composition & method & cell volume V [Å³] \\
\hline
GaBO3 (R-3c, hexagonal axes, 30 atoms per cell, 100 K, diffraction) & experiment & 255.9 \\